Sr3Cr2MoO9 in P-3m1, (10-10) surface, ending in half a plane of O over SrCrO, 2 O and SrMoO, from the bulk band edges | HSE06 | conduction band minimum below the vacuum level 3.88 eV
BaIn4F12 in Im-3m, No. 229 | r²SCAN (remark: has imaginary modes; without LO-TO splitting) | highest phonon wavenumber at q = 0 (without LO–TO splitting) 414 cm^-1
3R-LaCuO2 | r2SCAN+D3(BJ)-ATM+SOC | mean atomic volume 18.0 Å^3/atom; vs lab value: volume = 18.10 Å³/atom (diffraction)
hexagonal BN | HSE06+BSE | Eb (lowest direct exciton) 0.808 eV | energy of the first bright exciton 5.202 eV | refractive index at 589 nm including excitonic effects 2.186; vs lab value: exciton binding energy = 149 meV (hBN, single crystal, optical absorption and cathodoluminescence), refractive index = 1.8 (hexagonal (graphite-like), 300 K, infrared)
Ba2RuZnN in P4/mmm, No. 123 | PBEsol+DMFT | calculated energy gap 0.00 eV
Sn3S5Te in P31m, No. 157 | rVV10 | calculated energy gap 0.64 eV
Cu2Ga2SeS3 in C2, Cr on Cu's site | r2SCAN with HSE06 band edges | photoluminescence linewidth at 300 K for recombination of a conduction-band electron with the defect in charge state +1 0.23 eV
KGa3Br8 in C2/m, No. 12 | r2SCAN+rVV10 | density of states effective mass for electrons 2.7 m_0 | electron effective density of states (Nc) at 300 K 1.1e+20 per cm³ | energy separation to the next conduction band 0.13 eV | hole mass 3.9 m_0 | m*_DOS,h 8.9 m_0 | effective density of states at the valence band edge at 300 K 6.6e+20 per cm³